First-principles data

* barium hydroxide iodide (Pnma, #62): r²SCAN+rVV10 change of the mean refractive index with pressure 24.91 10⁻³ per GPa, largest stress-optic coefficient 10.76 per TPa, largest acousto-optic figure of merit for longitudinal sound 25.6 10⁻¹⁵ s³/kg, largest Brillouin figure n⁷p²/ρv 302.4 10⁻⁹ m² s/kg
* CuAu-ordered Ga0.5Al0.5N: PBEsol hole mass (harmonic mean over directions) 0.521 m_e, shear modulus (Hill average) 112.1 GPa, Young's modulus (Hill average) 282.2 GPa, elastic constant C11 383.5 GPa, elastic constant C12 51.52 GPa
* BeMnVO7 (P21): PBE energy of formation -1.86 eV/atom
* NaGeVO4 (Pnma): r²SCAN+U calculated band gap 1.90 eV
* strontium hexafluorotitanate (R-3m, #166): r²SCAN+U volume 12.9 Å³/atom
* NiRh3 (P-6m2, #187): PET-OMAD-S (machine-learned potential) bulk modulus 273 GPa
* PtXeF6 (P-1): r²SCAN+D4 energy of formation -1.14 eV/atom
* Bi4Na5 (I4/mmm, #139): r²SCAN+rVV10 least plasma energy over polarisations 0.80 eV, share of sunlight that a flat surface absorbs 25 %, plasmonic quality −ε1/ε2 at 555 nm 2.87, reflectance at 555 nm 73 %, contrast of the reflectance between polarisations at 555 nm 67 points
* ordered Zr0.5Hf0.5C (P-6m2, #187): r2SCAN resistivity from phonons at 300 K (in the basal plane) 18.53 μΩ cm, resistivity from phonons at 300 K (along c) 13.24 μΩ cm, electron-phonon coupling constant λ 0.273, electrons' mean free path at 300 K 14.89 nm
* Ga2Ca (R-3m, #166): PBE volume 25.2 Å³/atom
* Sn2O (P-3m1): PBEsol density 7.441 g/cm³, mean distance to the nearest neighbour 2.478 Å, lattice constant a 3.208 Å, lattice constant c 6.347 Å, mean distance from the Sn site to its 3 nearest neighbours 2.478 Å
* Zn2SrN2 (P-3m1, #164): HSE06@PBE calculated smallest direct gap 1.784 eV; vs measured: band gap 1.6 eV (powder)
* HfNiGe (F-43m): PBEsol (remark: doubtful) mean electronic relative permittivity 19.66, mean lattice thermal conductivity at 300 K 19.68 W/(m K), mean lattice thermal conductivity at 300 K with a single isotope of each element 20.50 W/(m K), long-wavelength refractive index (mean over directions) 4.434
* ZnMg2BN3 (P-6m2, #187): r²SCAN+rVV10 with independent particles and HSE06's gap electronic permittivity by independent particles 4.12, spread of the onset of absorption between polarisations 2.66 eV, limiting solar efficiency of a film 500 nm thick 19.1 %, absorption coefficient at 589 nm 0.00 per μm
* plumboselite (Pb3O5Se): PBE volume 20.0 Å³/atom; vs measured: volume 17.99 Å³/atom (296 K, diffraction)
* δ-SnAu (P63/mmc, #194), -1.6% biaxial strain in the (11-20) plane: PBEsol phonon-limited resistivity at 300 K 11.4 μΩ cm; vs measured: unstrained SnAu (P63/mmc): resistivity 11.1 μΩ cm (298 K)